{"formula": "intermetallic Dy2Pt4Ga3", "sg": "Cmce, no. 64", "xc": "r2SCAN, harmonic", "lowest zone-center optical phonon frequency from r2SCAN (imaginary modes shown as negative) [cm^-1]": 44, "highest Γ-point phonon frequency without LO-TO splitting (r2SCAN) [cm^-1]": 270, "lowest r2SCAN vibrational frequency among modes that double the unit cell (negative for an imaginary mode) [cm^-1]": 23, "phonon ω_min (r2SCAN, negative if imaginary, else 0) [cm^-1]": 0, "ω_max (r2SCAN) [cm^-1]": 270, "average phonon frequency (r2SCAN) [cm^-1]": 121}
{"formula": "intermetallic LaAu3In4", "sg": "P4/mmm, no. 123", "case": "element: La", "xc": "r2SCAN, harmonic", "lowest zone-center optical phonon frequency from r2SCAN (imaginary modes shown as negative) [cm^-1]": 32, "highest Γ-point phonon frequency without LO-TO splitting (r2SCAN) [cm^-1]": 156, "lowest r2SCAN vibrational frequency among modes that double the unit cell (negative for an imaginary mode) [cm^-1]": 21, "phonon ω_min (r2SCAN, negative if imaginary, else 0) [cm^-1]": 0, "ω_max (r2SCAN) [cm^-1]": 176, "average phonon frequency (r2SCAN) [cm^-1]": 94}
{"formula": "claudetite (As2O3)", "sg": "P21/c", "expt.": "highest zone-centre phonon 814 cm⁻¹ (Raman)", "xc": "r2SCAN+rVV10, harmonic", "lowest zone-center optical phonon frequency from r2SCAN (imaginary modes shown as negative) [cm^-1]": 33, "highest Γ-point phonon frequency without LO-TO splitting (r2SCAN) [cm^-1]": 854, "lowest r2SCAN vibrational frequency among modes that double the unit cell (negative for an imaginary mode) [cm^-1]": 22, "phonon ω_min (r2SCAN, negative if imaginary, else 0) [cm^-1]": 0, "ω_max (r2SCAN) [cm^-1]": 857, "average phonon frequency (r2SCAN) [cm^-1]": 355}
{"formula": "Ba3ScS4Cl", "sg": "I4/mcm", "xc": "r2SCAN, harmonic", "lowest zone-center optical phonon frequency from r2SCAN (imaginary modes shown as negative) [cm^-1]": 36, "highest Γ-point phonon frequency without LO-TO splitting (r2SCAN) [cm^-1]": 394, "lowest r2SCAN vibrational frequency among modes that double the unit cell (negative for an imaginary mode) [cm^-1]": -3, "ω_max (r2SCAN) [cm^-1]": 436}
{"formula": "MgSi(OH)6", "sg": "R3, no. 146", "xc": "r2SCAN+D3, harmonic", "lowest zone-center optical phonon frequency from r2SCAN (imaginary modes shown as negative) [cm^-1]": 120, "highest Γ-point phonon frequency without LO-TO splitting (r2SCAN) [cm^-1]": 3611, "lowest r2SCAN vibrational frequency among modes that double the unit cell (negative for an imaginary mode) [cm^-1]": 87, "phonon ω_min (r2SCAN, negative if imaginary, else 0) [cm^-1]": 0, "ω_max (r2SCAN) [cm^-1]": 3630, "average phonon frequency (r2SCAN) [cm^-1]": 1007}
{"formula": "tungsten trioxide", "sg": "R3c, no. 161", "xc": "r2SCAN+D4, harmonic", "lowest zone-center optical phonon frequency from r2SCAN (imaginary modes shown as negative) [cm^-1]": 72, "highest Γ-point phonon frequency without LO-TO splitting (r2SCAN) [cm^-1]": 1070, "lowest r2SCAN vibrational frequency among modes that double the unit cell (negative for an imaginary mode) [cm^-1]": 57, "phonon ω_min (r2SCAN, negative if imaginary, else 0) [cm^-1]": 0, "ω_max (r2SCAN) [cm^-1]": 1070, "average phonon frequency (r2SCAN) [cm^-1]": 404}
{"formula": "rubidium lithium bromide (RbLi2Br3)", "sg": "Cmc21, no. 36", "xc": "r2SCAN+rVV10, harmonic", "lowest zone-center optical phonon frequency from r2SCAN (imaginary modes shown as negative) [cm^-1]": 21, "highest Γ-point phonon frequency without LO-TO splitting (r2SCAN) [cm^-1]": 377, "lowest r2SCAN vibrational frequency among modes that double the unit cell (negative for an imaginary mode) [cm^-1]": -22, "phonon ω_min (r2SCAN, negative if imaginary, else 0) [cm^-1]": -22, "ω_max (r2SCAN) [cm^-1]": 384}
{"formula": "Na2TaSbO6", "sg": "P21/c, no. 14", "case": "element: Sb", "xc": "r2SCAN, harmonic", "lowest zone-center optical phonon frequency from r2SCAN (imaginary modes shown as negative) [cm^-1]": 94, "highest Γ-point phonon frequency without LO-TO splitting (r2SCAN) [cm^-1]": 900, "lowest r2SCAN vibrational frequency among modes that double the unit cell (negative for an imaginary mode) [cm^-1]": 70, "phonon ω_min (r2SCAN, negative if imaginary, else 0) [cm^-1]": 0, "ω_max (r2SCAN) [cm^-1]": 903, "average phonon frequency (r2SCAN) [cm^-1]": 347}
{"formula": "lithium palladium hydride (LiPdH)", "sg": "P4/mmm, no. 123", "case": "element: H", "xc": "r2SCAN, harmonic", "lowest zone-center optical phonon frequency from r2SCAN (imaginary modes shown as negative) [cm^-1]": 220, "highest Γ-point phonon frequency without LO-TO splitting (r2SCAN) [cm^-1]": 994, "lowest r2SCAN vibrational frequency among modes that double the unit cell (negative for an imaginary mode) [cm^-1]": 58, "phonon ω_min (r2SCAN, negative if imaginary, else 0) [cm^-1]": 0, "ω_max (r2SCAN) [cm^-1]": 994, "average phonon frequency (r2SCAN) [cm^-1]": 379}
{"formula": "lithium metaborate", "sg": "Cmc21, no. 36", "xc": "r2SCAN, harmonic", "lowest zone-center optical phonon frequency from r2SCAN (imaginary modes shown as negative) [cm^-1]": 70, "highest Γ-point phonon frequency without LO-TO splitting (r2SCAN) [cm^-1]": 1496, "lowest r2SCAN vibrational frequency among modes that double the unit cell (negative for an imaginary mode) [cm^-1]": -22, "phonon ω_min (r2SCAN, negative if imaginary, else 0) [cm^-1]": -22, "ω_max (r2SCAN) [cm^-1]": 1602}
{"formula": "Pb2Nd2O7", "sg": "Fd-3m", "case": "element: Nd", "xc": "r2SCAN, harmonic", "lowest zone-center optical phonon frequency from r2SCAN (imaginary modes shown as negative) [cm^-1]": 76, "highest Γ-point phonon frequency without LO-TO splitting (r2SCAN) [cm^-1]": 623, "lowest r2SCAN vibrational frequency among modes that double the unit cell (negative for an imaginary mode) [cm^-1]": 63, "phonon ω_min (r2SCAN, negative if imaginary, else 0) [cm^-1]": 0, "ω_max (r2SCAN) [cm^-1]": 637, "average phonon frequency (r2SCAN) [cm^-1]": 292}
{"formula": "Li3Sc(BO3)2", "sg": "C2", "xc": "r2SCAN, harmonic", "lowest zone-center optical phonon frequency from r2SCAN (imaginary modes shown as negative) [cm^-1]": 67, "highest Γ-point phonon frequency without LO-TO splitting (r2SCAN) [cm^-1]": 1246, "lowest r2SCAN vibrational frequency among modes that double the unit cell (negative for an imaginary mode) [cm^-1]": -14, "ω_max (r2SCAN) [cm^-1]": 1409}